First-principles data

At the HSE06 hybrid DFT level, Rb₂CeYS₄ (space group #10) shows a calculated Eg (direct) of 2.87 eV.

At the HSE06 hybrid DFT level, MgCd2NpO6 (space group P21/c) shows a calculated Eg (direct) of 3.72 eV.

According to HSE06 hybrid DFT, Li₂CuVS₄ (space group #111) has a calculated Eg (direct) of 2.68 eV, a crystal density of 2.22 g/cm^3 and an energy above the lowest-energy combination of other phases of 31 meV atom⁻¹.

At the GW (G0W0 from r²SCAN) level, leiteite (ZnAs₂O₄) shows a calculated Eg (direct) of 5.93 eV, a quasi-particle pole strength at the valence band top of 0.78, a quasiparticle weight at the conduction band minimum of 0.82, a calculated band gap in the presence of spin-orbit coupling of 5.78 eV and a calculated lowest direct energy gap with spin–orbit effects of 5.92 eV.

Experiment gives CaO (Fm-3m) a smallest direct gap of 6.88 eV (NaCl type, single crystal, 2 K, direct gap at X point). At the HSE06 hybrid DFT level, rock-salt CaO (space group Fm-3m) shows a calculated Eg (direct) of 5.74 eV.

At the r2SCAN meta-GGA level, FrRb₂As (space group #63) shows a calculated Eg (direct) of 0.84 eV.

Experiment gives Cu2NiGeS4 (I-4) a band gap of 1.8 eV (film). At the HSE06 hybrid DFT level, Cu2NiGeS4 (space group C2) shows a calculated Eg (direct) of 1.44 eV.

At the r2SCAN meta-GGA level, RaNiH₆ (space group #166) shows a calculated Eg (direct) of 3.00 eV and a calculated band gap in the presence of spin-orbit coupling of 2.83 eV.

At the HSE06 hybrid DFT level, ZnBeSnSiN₄ (space group #7) shows a calculated Eg (direct) of 3.68 eV and a calculated band gap in the presence of spin-orbit coupling of 3.61 eV.

At the r2SCAN meta-GGA level, Cu(HSeO₃)₂ (space group #14) shows a calculated Eg (direct) of 1.95 eV.

At the r²SCAN+rVV10 level, Cs₂NpO₂Cl₄ (space group #12) shows a calculated Eg (direct) of 1.32 eV and a calculated band gap in the presence of spin-orbit coupling of 0.97 eV.

At the r²SCAN+rVV10 level, C₂₂H₃₆N₂O₈S₂ (space group #2) shows a calculated Eg (direct) of 3.25 eV.

At the HSE06 hybrid DFT level, perovskite NaNiF₃ shows a calculated Eg (direct) of 6.27 eV.

According to HSE06 hybrid DFT, RbKNbCl6 (space group P-31c) has a calculated Eg (direct) of 1.65 eV.

According to HSE06 hybrid DFT, BaNd₂In₂O₇ (space group #136) (remark: 4f levels left out) has a calculated Eg (direct) of 4.03 eV.

According to HSE06 hybrid DFT, FeSb₂Se₄ (space group #12) has a calculated Eg (direct) of 1.59 eV and a calculated band gap in the presence of spin-orbit coupling of 1.37 eV.

According to HSE06 hybrid DFT, C₅H₁₀Cl₂O₂ (space group #9) has a calculated Eg (direct) of 7.22 eV and a calculated band gap in the presence of spin-orbit coupling of 7.14 eV.

According to HSE06 hybrid DFT, In₃CrCl₆ (space group #167) has a calculated Eg (direct) of 2.31 eV.

At the HSE06 hybrid DFT level, lizardite-1T (Mg₃Si₂O₅(OH)₄) shows a calculated Eg (direct) of 6.28 eV and a calculated band gap in the presence of spin-orbit coupling of 6.27 eV.

At the HSE06 hybrid DFT level, La₂MnFeO₆ (space group #2) shows a calculated Eg (direct) of 2.10 eV.

At the r²SCAN+rVV10 level, LiPF (space group #164) shows a calculated Eg (direct) of 2.43 eV.

At the r2SCAN meta-GGA level, CaTiSiO₅ (space group #15) shows a calculated Eg (direct) of 3.57 eV.

At the r2SCAN meta-GGA level, Bi₁₄Mo₅O₃₆ (space group #5) shows a calculated Eg (direct) of 2.85 eV and a calculated band gap in the presence of spin-orbit coupling of 2.75 eV.

At the HSE06 hybrid DFT level, RhPSe (space group #198) shows a calculated Eg (direct) of 2.13 eV.

At the r²SCAN+rVV10 level, C₁₁H₉N₅O₆ (space group #2) shows a calculated Eg (direct) of 1.94 eV.

At the HSE06 hybrid DFT level, RbFeInCl₆ (space group #5) shows a calculated Eg (direct) of 3.55 eV.

According to HSE06 hybrid DFT, Li₄FeTaO₆ (space group #5) has a calculated Eg (direct) of 3.93 eV and a calculated band gap in the presence of spin-orbit coupling of 3.85 eV.

Experiment gives Tl2Mn2O7 (Fd-3m) an optical gap of 1.6 eV (pyrochlore, 295 K, approximate, from onset of optical conductivity, reflectivity Kramers-Kronig analysis). At the HSE06 hybrid DFT level, pyrochlore Tl₂Mn₂O₇ shows a calculated Eg (direct) of 1.82 eV and a calculated band gap in the presence of spin-orbit coupling of 1.18 eV.

According to HSE06 hybrid DFT, KPaGeO₅ (space group #15) has a calculated Eg (direct) of 5.32 eV, a calculated band gap in the presence of spin-orbit coupling of 4.96 eV and a calculated lowest direct energy gap with spin–orbit effects of 4.96 eV.

As measured, AlP (F-43m) has a smallest direct gap of 3.55 eV (300 K). At the QSGW with the vertex level, zinc-blende AlP (space group F-43m) (on the r2SCAN structure) shows a calculated Eg (direct) of 4.37 eV.

At the HSE06 hybrid DFT level, Na₃LaAc₂Te₆ (space group #12) shows a calculated Eg (direct) of 2.30 eV, a calculated band gap in the presence of spin-orbit coupling of 1.91 eV and a calculated lowest direct energy gap with spin–orbit effects of 2.07 eV.

According to r2SCAN meta-GGA, Ag₃SF (space group #146) has a calculated Eg (direct) of 0.69 eV.